With r2SCAN+U, we obtain for K2TiF5 (Pnma) a bulk modulus B_0 of 40 GPa.
Calculations on Ag5PuBr12 (C2/m) with r2SCAN+rVV10 yield an E above hull of 29 meV/atom, a cohesion energy of 2.74 eV atom⁻¹, a crystal density of 5.73 g/cm3 and a formation energy per atom including spin-orbit coupling of -0.672 eV atom⁻¹.
Calculations on YCoSi2 (Cmcm) with DFT-r2SCAN yield a crystal density of 5.26 g/cm3, an energy relative to the most stable decomposition products of -6 meV/atom, a cohesion energy of 5.29 eV atom⁻¹ and a DOS at E_F of 0.44 per eV per atom.
With DD-RSH-CAM, we obtain for antisite Ca on the Ge sublattice (Ca_Ge) in post-titanite CaGe2O5 (site 4h at 0.11 0.65 0.5) (remark: further charges may be stable) a (0/-1) CTL above the VBM of 2.22 eV, a (0/-1) CTL below the CBM of 4.21 eV, a (-1/-2) CTL above the VBM of 3.13 eV and a (-1/-2) CTL below the CBM of 3.30 eV.
Calculations on glassy hafnium aluminum zirconium oxynitride (Hf0.68Al0.2Zr0.12O1.2N0.467) with r2SCAN+rVV10 (remark: a learned potential made the glass) yield a volumetric mass density of 8.30 g/cm3.
Calculations on NiPd14In (Amm2) with DFT-r2SCAN yield an E_f of -0.1 eV atom⁻¹.
Calculations on LiBeAs (P4/nmm) with HSE06 + spin-orbit coupling yield a ratio of electrical conductivity to relaxation time at 900 K without doping of 0.00080 ×10¹⁸ per Ω m s.
With DFT-r2SCAN, we obtain for ZrNi3Zn9 (C2/m) a bulk modulus B_0 of 129 GPa.
Calculations on Ba2TeI2 (P-3m1) with r2SCAN+rVV10 yield an average volume per atom of 47 Å^3/atom.
With DFT-r2SCAN, we obtain for CaPdZnSi2 (I-4m2) a reflectivity for light of wavelength 450 nm of 42 %, a reflectivity for light of wavelength 550 nm of 38 %, a reflectivity for light of wavelength 633 nm of 38 % and a reflectivity for light of wavelength 650 nm of 37 %.
With rev-vdW-DF2, we obtain for Sb4S3Se2Te (P3m1) (-1.5% uniaxial strain along [1-100]) an elastic strain energy of 1.279 meV/atom and a uniaxial stress (tension positive) of -0.989 GPa.
Calculations on FeZn8 (I4/mmm) with DFT-r2SCAN yield an elastic stiffness C11 of 162 GPa, an elastic stiffness C12 of 64.9 GPa, an elastic stiffness C13 of 81.8 GPa, an elastic stiffness C33 of 143 GPa, an elastic stiffness C44 of 56.4 GPa and an elastic stiffness C66 of 28.8 GPa.
Calculations on NiGaSbS4 (Pmc21) with r2SCAN+rVV10 yield a crystal density of 4.11 g/cm3 and a cohesion energy of 3.70 eV atom⁻¹.
Calculations on ScSbO3 (R3m) with HSE12s yield a calculated band gap E_g of 4.8 eV.
With DFT-r2SCAN, we obtain for V5Cr (Cmmm) a V 3d orbital occupancy per atom of 4.0, an E_F-referenced center of mass of the occupied V 3d partial DOS of -1.46 eV, a Cr 3d orbital occupancy per atom of 5.3 and an E_F-referenced center of mass of the occupied Cr 3d partial DOS of -1.54 eV.
With r2SCAN+rVV10, we obtain for glassy carbon-hydrogen (78 at.% C and 22 at.% H, 2.661 g/cc) (remark: a learned potential made the glass; the glass is under strong stress) a minimum thermal conductivity κ_min at 300 K from the Cahill model of 2.0 W/m-K, a Cahill–Pohl κ_min in the high-temperature limit of 5.3 W/m-K, a longitudinal acoustic (LA) sound velocity v_LA of 14.2 km s⁻¹ and a transverse sound velocity v_t of 8.56 km s⁻¹.
Calculations on Rb3Cd2Cl4F3 (Imm2) with r2SCAN+rVV10 yield an energy offset between the first and second valence bands of 0.05 eV.
With DFT-r2SCAN, we obtain for Sr2Mg2Pt (C2/c) a maximum ρλ over the transport axes of 32.4 ×10⁻¹⁶ Ω m².
Calculations on electrons in Sr2CaMoO6 (Fm-3m) with r2SCAN + spin-orbit coupling yield a S at carrier concentration 1e+18 cm⁻³ and T = 900 K of -769 μV/K, a S at carrier concentration 1e+19 cm⁻³ and T = 900 K of -570 μV/K, a S at carrier concentration 1e+20 cm⁻³ and T = 900 K of -373 μV/K and a S at carrier concentration 1e+21 cm⁻³ and T = 900 K of -182 μV/K.
With r2SCAN shifted to the HSE06 gap, we obtain for Li2YScSe4 (P2/m) a refractive index in the long-wavelength limit of 2.54, a high-frequency dielectric constant ε_∞ of 6.43, a refractive index n (λ = 589 nm) of 2.75, a double refraction at long wavelengths of 0.136, a Δn at 589 nm of 0.209 and an absorption threshold for vertical transitions at α = 1 μm⁻¹ of 3.08 eV.
With r2SCAN+rVV10 with HSE06 band edges, we obtain for antisite S on the Cd sublattice (S_Cd) in ordered Hg0.5Cd0.5S (Pmn21) (in the growth that favours it most) (remark: further charges may be stable) an energy of defect formation with the Fermi level at the gap centre of 1.70 eV.
With DFT-r2SCAN, we obtain for ZnIn2GeN4 (Pna21) a crystal density of 6.50 g/cm3, an energy relative to the most stable decomposition products of 40 meV/atom and a cohesion energy of 3.84 eV atom⁻¹.
Calculations on rhombohedral ScCuO2 with HSE03 yield a calculated lowest direct bandgap of 3.463 eV. When it is measured, the optical gap is 3.88 eV (3-layer polytype, powder, UV-vis absorption spectra).
Calculations on Sm3AlS6 (Cmc21) with BEEF-vdW yield an E_f of -1.9 eV atom⁻¹.
Calculations on BaSrRhCu (R3m) with r2SCAN+rVV10 yield a magnitude of the Sr quadrupole coupling constant of 11.8 MHz, a highest Sr NQR frequency of 1.96 MHz, a principal EFG component V_zz at the Rh site of 4.71 ×10²¹ V/m², an EFG asymmetry (Rh) of 0.00, a principal EFG component V_zz at the Cu site of 4.25 ×10²¹ V/m² and an EFG asymmetry (Cu) of 0.00.
With DFT-HSE06, we obtain for ZnGeSe3 (C222) a calculated minimum direct band gap of 1.69 eV.
Calculations on Ni6AuZnN2 (Fm-3m) with DFT-r2SCAN (remark: metallic, and in good metals electrons carry most of the heat) yield a B/G ratio of 3.43, a compressional wave velocity of 5.57 km s⁻¹, a S-wave velocity V_S of 2.55 km s⁻¹, an average sound speed v_avg of 2.87 km s⁻¹, a θ_Debye of 389 K and a theoretical minimum κ_L of 1.2 W/m-K.
Calculations on the LiBa2AgP2 (11-20) surface (P-6m2) (4.4 Å film) with N12 yield a surface electron affinity of 1.6 eV.
With DFT-r2SCAN, we obtain for Rh4GaAs (Pmc21) a principal EFG component V_zz at the Ga site of 3.97 ×10²¹ V/m², an EFG asymmetry (Ga) of 0.45, a magnitude of the Ga quadrupole coupling constant of 16.4 MHz, a highest Ga NQR frequency of 8.49 MHz, a principal EFG component V_zz at the As site of 5.90 ×10²¹ V/m² and an EFG asymmetry (As) of 0.35.
Calculations on RbLuGeS3 (P21/m) with r2SCAN+rVV10 yield a hole effective mass along b of 0.42 m_0 and a [101] hole mass of 1.5 m_0.
Calculations on Sr2CdO2Cl2 (C2/m) with HSEsol, of the electrons alone, at long wavelengths yield a birefringence Δn of 0.024 and an index of refraction (n) of 1.798.
Calculations on the Y3As2P (10-12) surface (P-3m1) (Y3As2P-terminated, with Y3As2P beneath) with DFT-r2SCAN yield a mean of the two principal surface stresses (tension positive) of 1.4 N/m.